Computed values

When the (102) surface of VS3 [P21/m] (ending in half a plane of S over S, V, S, S, half a plane of S and S) is calculated with r2SCAN+rVV10, the surface energy γ is 0.3 J m⁻². When FeCoNiO4 [Imma] is calculated with r2SCAN+U, the zz component of the Ni electric-field-gradient tensor in its principal axis system is 2.00 ×10²¹ V/m², the EFG asymmetry (Ni) is 0.12, the unsigned quadrupole coupling constant (QCC) of Ni is 7.82 MHz, the position of the highest-frequency peak in the nickel NQR spectrum is 3.92 MHz, the zz component of the Co electric-field-gradient tensor in its principal axis system is -2.94 ×10²¹ V/m² and the EFG asymmetry (Co) is 0.09. When chalcopyrite SnBeP2 is calculated with DFT-r2SCAN, the crystallographic density D_x is 3.96 g/cm3, the E_hull (compound itself excluded from the hull) is 4 meV/atom and the cohesive energy (E_coh) is 3.75 eV per atom. We ran r2SCAN+rVV10 with HSE06 band edges on a N_{Te} center in CdCu2SiTe2Se2 [Fmm2] (growth conditions giving the lowest defect formation energy) and found that its formation energy in the 0 charge state with the Fermi level at the valence band maximum is 3.31 eV and its formation energy in the -1 charge state with the Fermi level at the valence band maximum is 3.36 eV. We ran DFT-r2SCAN on PdMn3S6 [R-3] and found that its E_f is -0.7 eV per atom. We ran r2SCAN+rVV10 shifted to the HSE06 gap on KAlSb4 [Pnma] and found that its computed absorption onset energy minus bandgap is 0.12 eV, its E_onset (direct absorption, α = 10/μm) is 2.03 eV, its absorption coefficient at 589 nm from direct transitions is 12 per μm and its ideal solar cell efficiency η (thickness L = 0.5 μm, direct absorption) is 20.1 %. We ran PBEsol+DMFT on Al4AgCo2 [R3m] and found that its largest persistent d-electron local moment in the paramagnet is 0.423 Bohr magnetons and its max. d-shell μ_inst is 1.449 Bohr magnetons. We ran r2SCAN+SOC on PtAgF5 [C2/c] (remark: The undoped crystal's own electrons and holes change the coefficient by 10 μV/K or more up to 10²⁰ per cm³ at 600 K and up to 10²¹ at 900 K, and the second set's often at heavier doping and lower temperature too. Those values, of which some even have their sign reversed, hang on the gap, and on giving electrons and holes the same relaxation time. r2SCAN usually makes a gap too narrow. HSE06 gives these bands a gap of 1.82 eV; The holes are so heavy that they may hop rather than move in bands, which the calculation assumes) and found that its intrinsic charge-carrier density (n_i, 300 K) is 1.9e+16 cm^-3, its intrinsic charge-carrier density (n_i, 600 K) is 9e+18 cm^-3 and its intrinsic charge-carrier density (n_i, 900 K) is 8.2e+19 cm^-3. We ran vdW-DF2 on Zn2LaMg2 [I4/mmm] ((110) biaxial strain, ε = -3%) (remark: doubtful) and found that its elastic strain energy is 12.17 meV/atom. When Sn2Ga2MgBa [P-3m1] is calculated with DFT-r2SCAN, the imaginary part of the dielectric constant due to interband transitions at 3 eV is 12 and the imaginary part of the dielectric constant due to interband transitions at 5 eV is 5.7. When the (011) surface of Al8Ir2V [Immm] (terminated by a half-occupied layer of V over Al) is calculated with DFT-r2SCAN, the Δz of surface V (positive away from the slab center) is -0.31 Å. When electrons in SrZrO3 [Cmcm] is calculated with HSE06+SOC, the S at carrier concentration 1e+18 cm⁻³ and T = 600 K is -572 μV/K, the S at carrier concentration 1e+19 cm⁻³ and T = 600 K is -376 μV/K, the S at carrier concentration 1e+20 cm⁻³ and T = 600 K is -196 μV/K and the S at carrier concentration 1e+21 cm⁻³ and T = 600 K is -91 μV/K. When Cd2TlRb2Br7 [I4/mmm] is calculated with DFT-HSE06, the computed minimum vertical gap between the valence and conduction bands is 3.29 eV, the computed fundamental gap including spin–orbit effects is 2.68 eV and the computed direct band gap with SOC is 3.13 eV. Measurements on V2Cu2O7 (Fdd2) find an ordered moment of 0.84 μB (for Cu, 5 K, neutron powder diffraction). When V2Cu2O7 [P-1] is calculated with DFT-HSE06, the largest sphere-integrated Cu moment magnitude is 0.76 Bohr magnetons. When LaTiTaO6 [P-31c] (+1% biaxial strain in the (0001) plane) is calculated with DFT-r2SCAN, the computed bandgap energy is 4.0 eV. When Ga3Pt4ZrSr2 [P-4m2] is calculated with DFT-r2SCAN, the average QTAIM charge of Sr is 1.41 e, the average QTAIM charge of Zr is 1.60 e, the average QTAIM charge of Pt is -1.34 e and the average QTAIM charge of Ga is 0.32 e. When TiMg2Sc2 [I4/mmm] is calculated with DFT-r2SCAN, the average volume per atom is 22 Å^3/atom. We ran GW (G0W0 from HSE06) on InCu2O4 [I41/a] and found that its VBM quasiparticle weight Z is 0.74 and its Z_CBM is 0.73. We ran r2SCAN+rVV10 on C14H15ClN2O2S [P-1] and found that its average QTAIM atomic volume of C is 9.2 Å^3, its average QTAIM atomic volume of H is 6.0 Å^3, its average QTAIM atomic volume of O is 15.1 Å^3, its average QTAIM atomic volume of N is 13.4 Å^3, its average QTAIM atomic volume of S is 31.2 Å^3 and its average QTAIM atomic volume of Cl is 30.8 Å^3. We ran DFT-r2SCAN on ordered NiGa0.25Al0.75 [R3] and found that its average QTAIM atomic volume of Ni is 16.5 Å^3, its average QTAIM atomic volume of Ga is 12.6 Å^3 and its average QTAIM atomic volume of Al is 5.8 Å^3. We ran r2SCAN+U+rVV10 on Cs2InCrCl6 [Fm-3m] and found that its electron effective mass m* is 3.00 m₀. When MgZnAl [Pnma] is calculated with DFT-r2SCAN, the small-sphere absorption in water over the 400–700 nm range is 6.5 μm²/μm³ and the small-sphere absorption in water over the 700–1350 nm range is 2.8 μm²/μm³. When La2Rh3ZnP4 [P-4m2] is calculated with DFT-r2SCAN, the average QTAIM charge of La is 1.58 e, the average QTAIM charge of Rh is -0.44 e, the average QTAIM charge of Zn is 0.50 e and the average QTAIM charge of P is -0.59 e. We ran r2SCAN+rVV10 on CuK3Te2 [R-3c] and found that its average QTAIM atomic volume of K is 25.4 Å^3, its average QTAIM atomic volume of Cu is 31.4 Å^3 and its average QTAIM atomic volume of Te is 62.7 Å^3.